Q: What does HSE06 + spin-orbit coupling give for holes in wolframite-type ScNbO₄ (P2/c, #13)?
A: The Seebeck coefficient at 600 K (doping 1e+18 per cm³) is 842 μV/K, the Seebeck coefficient at 600 K (doping 1e+19 per cm³) is 643 μV/K, the Seebeck coefficient at 600 K (doping 1e+20 per cm³) is 445 μV/K and the Seebeck coefficient at 600 K (doping 1e+21 per cm³) is 251 μV/K.

Task: estimate the r²SCAN+rVV10 result for the PtSnTe (001) surface (P2₁3, #198).
Answer: adsorption energy of O by the try's functional 1.34 eV

Task: estimate the r2SCAN result for Sc₂Zn (Pnma, #62).
Answer: states at the Fermi level per eV per atom of its element (Sc 3d) 0.44 and states at the Fermi level per eV per atom of its element (Zn 3d) 0.012

Q: What does r2SCAN give for NbPdSn (P6₃/mmc, #194)?
A: The colour CIELAB (L*) is 73, the colour CIELAB (a*) is -1, the colour CIELAB (b*) is -1 and the colour CIELAB (C*) is 2.

Q: What does r2SCAN give for Na₂Cu₂F₇ (Imma, #74)?
A: The magnetic moment is 0.00 μB/atom.

Q: What does HSE06+D3 give for Sc₈Se₆TeS₅ (P2/m, #10)?
A: The mean distance from Te to its 3 nearest neighbours is 2.920 Å and the mean distance from S to its 3 nearest neighbours is 2.547 Å.

Q: What does r2SCAN give for the LaCu₇O₁₂ (100) surface (Im-3, #204) (top layer LaCu₃O₄, then 2 O, from the bulk band edges)?
A: The surface electron affinity is 4.32 eV.

Task: estimate the r²SCAN with HSE06 band edges result for Li incorporated on the Zn sublattice (LiZn) in Mg₃ZnO₄ (Cm, #8) (remark: further charges may be stable).
Answer: emission width at 300 K (electron capture at charge 0) 0.66 eV

Task: estimate the PET-MAD-S 1.6 (machine-learned potential) result for Cu₂B₂S₃Se (Pc, #7) (+3% strain applied along the [100] axis).
Answer: volume 15.0 Å³/atom

Task: estimate the HSE06+D3(BJ) result for AuCl₃ (P2₁/c, #14).
Answer: onset of strong absorption (10 per μm) 2.818 eV, reflectance at 589 nm 16.81 %, refractive index at 589 nm 2.390, extinction coefficient at 589 nm 0.000, refractive index at 193 nm 0.910 and extinction coefficient at 193 nm 0.229

Q: What does r²SCAN+U give for CsRb2UO4 (C2/m)?
A: The electrons per atom (filled shells, U 5f) is 2.6, the band centre from the valence band top (filled shells, U 5f) is -1.46 eV, the electrons per atom (filled shells, O 2p) is 4.9 and the band centre from the valence band top (filled shells, O 2p) is -2.67 eV.

Q: What does r²SCAN+rVV10 shifted to the HSE06 gap give for C₁₈H₁₀F₈ (P-1, #2)?
A: The calculated onset above band gap is 0.06 eV, the onset of direct absorption at 10 per μm is 2.78 eV and the direct absorption at 589 nm is 0.00 per μm.

Task: estimate the EAM (force field) result for D022 TaPd₃ (I4/mmm, #139) (+3.6% strain applied along the [100] axis).
Answer: volume 15.8 Å³/atom
As measured, unstrained TaPd3 (I4/mmm) has a volume of 15.01 Å³/atom (diffraction).

Task: estimate the r2SCAN result for NaCu(CO₃)₂ (R-3, #148).
Answer: effective density of valence states at 300 K 9.8e+20 per cm³, distance to the next valence band of its spin 0.06 eV and distance to the valence top of the other spin 0.07 eV

Task: estimate the r2SCAN result for LiHf₄Te₈ (C2/m, #12).
Answer: density 7.36 g/cm³, energy above competing phases -3 meV/atom, cohesive energy 4.49 eV/atom and states at Fermi level 0.34 per eV per atom

Q: What does r²SCAN+rVV10 give for a self-trapped electron in Nb2PS10 (P21212)?
A: The trapping energy is 0.27 eV, the level below conduction band is 1.30 eV, the distortion energy is 1.03 eV and the hopping barrier is 0.27 eV.

Q: What does r²SCAN+rVV10 give for amorphous Ge–As–Se–S (23 at.% Ge, 7 at.% As, 39 at.% Se and 31 at.% S) (remark: a learned potential made the glass)?
A: The density is 3.55 g/cm³.

Task: estimate the r2SCAN result for Mg₂Cd₃S₅ (R-3m, #166) (ε_biax = -1% in the (10-10) plane).
Answer: lowest optical phonon at the zone centre (negative if imaginary) 53.97 cm⁻¹, mean electronic relative permittivity 6.420 and long-wavelength refractive index (mean over directions) 2.534

Q: What does PBEsol+D3 give for Li4Mg4Bi3As (P-43m)?
A: The calculated band gap is 0.60 eV.

Task: estimate the optPBE-vdW result for SnAlSe (P4/nmm).
Answer: lowest optical phonon at the zone centre (negative if imaginary) -74.99 cm⁻¹

Q: What does r²SCAN with HSE06 band edges give for Y incorporated on the Sr sublattice (YSr) in Sr₂P₆O₁₇ (P2₁, #4) (lattice site 2a (0.19 0 0.38), growth environment most favourable for its incorporation)?
A: The formation energy with Fermi level in mid gap is 1.12 eV.

Task: estimate the r2SCAN result for Mg₃In₅ (I4/mmm, #139).
Answer: nearest neighbours (In–In) 3.19 Å and nearest neighbours (Mg–In) 3.19 Å

Q: What does derived from r²SCAN and from the RPA on formation and cohesion (on r²SCAN's orbitals) give for FeSe₂ (I-42d, #122)?
A: The excess of the RPA's formation energy over the functional's is 0.08 eV per atom.

Task: estimate the r2SCAN result for Y3IrIn (Fmmm).
Answer: log moment slope with log volume 2.54 and hydrostatic bulk modulus 66.2 GPa

Q: What does r²SCAN+rVV10 give for C₁₂H₁₀Cl₂N₂Zn (P-1, #2)?
A: The energy above hull is 205 meV/atom, the cohesive energy is 4.96 eV/atom and the density is 1.77 g/cm³.

Task: estimate the r2SCAN result for RhV₂S₄ (C2/m, #12).
Answer: elastic constant (C44) 66.4 GPa, elastic constant (C55) 62.8 GPa, elastic constant (C66) 57.4 GPa, elastic constant (C15) -11.2 GPa, elastic constant (C25) 8.7 GPa and elastic constant (C35) 20.3 GPa

Task: estimate the r2SCAN result for YSc₂MgPt₄ (R-3m, #166).
Answer: nearest neighbours (Mg–Pt) 2.67 Å, nearest neighbours (Sc–Pt) 2.78 Å and nearest neighbours (Y–Pt) 2.97 Å

Q: What does r2SCAN give for the (10-10) surface of K2Hg7 (P-3m1) (ending in Hg over K)?
A: The tensile surface stress averaged over directions is 0.1 N/m.

Task: estimate the r2SCAN result for RbTa(PO₄)₂ (C2/m, #12).
Answer: calculated least direct gap 4.06 eV and calculated band gap with spin-orbit coupling 3.87 eV

Task: estimate the mBEEF result for HfTiOS (P6₃mc, #186).
Answer: density of states within about 0.2 eV of the Fermi level 0.437 states/eV per atom

Task: estimate the derived from HSE06, and from the study of doping limits (r²SCAN, against HSE06's band edges) result for Sr₃MoO₆ (R-3, #148).
Answer: span between the two doping limits 3.10 eV

Q: What does r²SCAN with HSE06 band edges give for F incorporated on the S sublattice (FS) in CuAlSeS (I2₁2₁2₁, #24) (growth conditions most conducive to defect formation)?
A: The formation energy with Fermi level at valence band top (charge +1) is 0.68 eV, the formation energy with Fermi level at valence band top (charge 0) is 2.80 eV and the formation energy with Fermi level at valence band top (charge -1) is 4.55 eV.